{"compound": "gadolinium fluorosulfide (GdSF)", "space_group": "P4/nmm", "system": "neutral V(F), simulation box of 24 atoms", "experiment": "undoped GdSF (P4/nmm): band gap 2.53 eV (optical absorption edge)", "method": "PBEsol+SOC", "theoretical maximum bandgap in the neighbourhood of the Fermi energy [eV]": 0.644, "theoretical E_LUMO − E_HOMO [eV]": 0.000}
{"compound": "Cu1 Ga4 Ru1 Sc2", "space_group": "Amm2", "method": "DFT (r2SCAN)", "real part of the relative permittivity at 633 nm": 1.0, "imaginary part of the relative permittivity at 633 nm": 22}
{"compound": "Au4 Cu3 Pd1", "space_group": "P4/mmm", "method": "DFT (r2SCAN)", "average net Bader charge per Pd atom [e]": 0.05, "average net Bader charge per Cu atom [e]": 0.38, "average net Bader charge per Au atom [e]": -0.29}
{"compound": "Ir8 Y3 Zn1", "space_group": "R3m", "system": "193Ir Mössbauer resonance", "method": "DFT (r2SCAN)", "mean isomer shift δ with respect to metallic iridium [mm/s]": 1.00}